α-Sn, biaxially strained by -1.2% in the (001) plane by HSE06 → average volume per atom 34.7 Å^3/atom [measured: unstrained Sn (Fd-3m): volume 34.19 Å³/atom (diffraction)]
Y-Co-Ga compound Y₃Co₂Ga₉ (space group Immm, no. 71) by r²SCAN → net spin moment 0.00 Bohr magnetons per atom
BaZnCO₃F₂ (space group P6₃/m, no. 176), electron carriers by HSE06 with spin–orbit coupling → maximum power factor per unit relaxation time (PF/τ) for Seebeck magnitudes ≥ 100 μV/K at 600 K 8.5 ×10¹⁰ W/(m K² s), maximum power factor per unit relaxation time (PF/τ) for Seebeck magnitudes ≥ 100 μV/K at 900 K 18 ×10¹⁰ W/(m K² s)
titanium niobium silicide TiNb₂Si₂ (space group P4/mbm, no. 127) by r²SCAN → average volume per atom 15.5 Å^3/atom
Zr-Mn-Fe compound ZrMnFe (space group Amm2, no. 38) by r²SCAN → average volume per atom 15.6 Å^3/atom
tetragonal InGaP₂(100) [zincblende (110)] covered by cubic SrZrO₃(110) by r2SCAN+rVV10 with HSE06 band edges → valence band offset of the film with respect to the substrate -2.76 eV, conduction band offset of the film with respect to the substrate 0.31 eV
Zr-Nb-Ru compound Zr₄NbRu₅ (space group P4/mmm, no. 123) by r²SCAN → reflectivity (450 nm) 52 %, reflectivity (550 nm) 53 %, reflectivity (633 nm) 53 %, reflectivity (650 nm) 53 %
hafnium oxide HfO₂ (space group Pca2₁, no. 29), electron carriers by HSE06 with spin–orbit coupling → maximum S²σ/τ at room temperature 18 ×10¹⁰ W/(m K² s), maximum S²σ/τ at 600 K 42 ×10¹⁰ W/(m K² s), maximum S²σ/τ at 900 K 57 ×10¹⁰ W/(m K² s)